formula	space group	case	theory	remark	result	lab value
Sc3Zn2Cd	P4/mmm	-	HSE06	-	near-Fermi-level density of states (DOS, window half-width ≈ 0.2 eV) 0.621 states/eV per atom	-
alpha-diantimony trioxide	-	-	r2SCAN+rVV10	-	average volume per atom 17.1 Å³/atom	volume = 17.10 Å³/atom (diffraction)
Ba(OH)2·H2O(110) surface	Pmc2_1	top layer H (out of OH), then O (out of OH), OH and BaH, from the bulk band edges	r2SCAN+rVV10	-	conduction band minimum below the vacuum level 0.86 eV	-
Sn2ICl3	C2/m	-	r2SCAN+rVV10	-	energy above the hull (EAH) 61 meV atom⁻¹; cohesive energy 3.05 eV atom⁻¹; D_calc 3.93 g/cc; formation energy with SOC -0.980 eV atom⁻¹	-
LiNi2As2	I4/mmm	-	PET-OMat-S (machine-learned potential)	-	min. optical phonon freq. at Γ (imag. as negative) 76.42 cm^-1	-
Sc2PdZn	P4/mmm	-	r2SCAN	-	interband contribution to ε2 at 3 eV 8.5; interband contribution to ε2 at 5 eV 12	-
PmLuSe3	Cmcm	-	r2SCAN+rVV10 shifted to the HSE06 gap	4f levels left out	calculated onset–gap separation (E_onset − E_gap) 1.06 eV; energy at which direct absorption first reaches 10 per micrometre 2.91 eV; α at 589 nm (direct transitions only) 0.47 per μm; limiting efficiency of a 0.5-micrometre-thick solar cell based on the direct absorption spectrum 9.1 %	-
ZnMnCr4Te8	F-43m	-	r2SCAN+rVV10	without LO-TO splitting	top zone-centre optical mode 257 cm^-1	-
BaZnAsF	P4/nmm	-	r2SCAN	-	D_calc 5.75 g/cc; energy relative to competing phases -25 meV atom⁻¹; cohesive energy 3.93 eV atom⁻¹	-
ZrV2Ga4(101) surface	I4/mmm	top layer 2 Ga, then V	r2SCAN	-	sphere-integrated magnetic moment of the topmost vanadium atoms 1.85 Bohr magnetons	-
CuIrTe2	R-3m	-	r2SCAN+rVV10	-	shear modulus 40 GPa; elastic modulus (E) 101 GPa	-
Fr2HgF2Cl2(001) surface	I4/mmm	8.0 Å film	r2SCAN+D3(BJ)-ATM	-	conduction band minimum below the vacuum level 2.81 eV	-